Computed values

crystal  symmetry  system  functional  remark  result  observed
Mg4Pt2GaGe  P-6m2, hexagonal  -  DFT-r2SCAN  metallic, and in good metals electrons carry most of the heat  Wiedemann–Franz estimate of the electron thermal conductivity in PBEsol at 300 K 75 W/(m K); bulk modulus divided by modulus of rigidity 1.67; longitudinal wave velocity 4.90 km/s; transverse sound velocity 2.83 km/s; vm 3.14 km/s; Debye temp. 359 K; minimum lattice thermal conductivity 0.87 W/(m K)  -
WAu4  I4/m  -  DFT-HSE06  -  DOS within ~0.2 eV of EF 0.699 states/eV per atom; Voigt–Reuss–Hill shear modulus 35.75 GPa; Hill Young's modulus EH 100.9 GPa; stiffness matrix element C11 239.2 GPa; stiffness matrix element C12 170.8 GPa; stiffness matrix element C13 166.6 GPa  -
C5H12AlN  P21/c, monoclinic  -  r²SCAN+rVV10  -  elastic tensor component C11 23.5 GPa; elastic tensor component C12 2.7 GPa; elastic tensor component C13 6.4 GPa; elastic tensor component C22 20.8 GPa; elastic tensor component C23 4.6 GPa; elastic tensor component C33 18.6 GPa  -
hexagonal digallium trisulfide  -  S vacancy defect, site 6a at 0.0 0.35 0.87, in the growth that favours it most  r²SCAN with HSE06 band edges  further charges may be stable  E_f(q = +2, EF = E_VBM) -0.39 eV; E_f(q = +1, EF = E_VBM) 1.03 eV; E_f(q = 0, EF = E_VBM) 1.46 eV  -
AgSn2Sb3  Cc, monoclinic  -  r²SCAN+rVV10  -  elastic tensor component C46 -4.9 GPa  -
α′-FeCo  -  double counting: fixed, bands: r2scan, kelvin: 600  r²SCAN+DMFT at 600 K with a fixed double counting  -  magnetic-ion PDOS normalized to the total DOS at the poorer DMFT gap edge (0 when the gap is absent or determined by a wide band) 0.00 %; mean long-time local moment on iron in dynamical mean-field theory 2.37 μB  -
cubic vacancy-ordered double perovskite rubidium hexaiodotellurate(IV)  -  -  DFT-r2SCAN  -  Eg (r2SCAN, no SOC) 1.41 eV  Rb2TeI6 (P4/mnc): optical gap 1.46 eV (300 K, diffuse reflectance)
C10H9BrCuNS  P-1  -  DFT-HSE06  -  computed band gap Eg 3.2 eV  -
LaAlGe2O7  P21/c  -  DFT-HSE06  -  computed smallest valence-to-conduction band separation at the same k-point 5.65 eV; computed band gap with SOC 5.34 eV  -
Cu2Mg2O3  Pm  -  DFT-r2SCAN  -  volume 10 A^3/atom  -
Pt8Cu2In  C2/m  -  DFT-r2SCAN  -  real part of the dielectric function at 633 nm -15; imaginary part of the dielectric function at 633 nm 28  -
MoPt6In  P4/mmm, tetragonal  -  DFT-r2SCAN  -  Curie temperature 192 K; TMF 323 K; ΘCW 323 K; magnon energy bandwidth 210 meV  -